composition & method & volume of the conventional unit cell [Å³] \\
\hline
DyMgSn (I4/mmm, Z = 4, powder X-ray diffraction) & experiment & 302.2 \\
Bi3Te2S (P-3m1, Z = 2, X-ray diffraction) & experiment & 378 \\